TaNbSe2Cl2 (space group #156)
functional: r²SCAN+D4
atomic volume: 21.1 Å³ per atom

Ga2AlPSb2 (space group #119)
functional: PET-OMat-S (machine-learned potential)
atomic volume: 26.9 Å³ per atom

YAuGe (space group P63mc)
functional: PET-OMat-S (machine-learned potential)
atomic volume: 21.2 Å³ per atom
measured: volume = 20.52 Å³/atom (diffraction)

tungsten thiotetrachloride (space group #79)
functional: r²SCAN+rVV10
atomic volume: 26.9 Å³ per atom
measured: WSCl4 (P-1): volume = 26.27 Å³/atom (diffraction)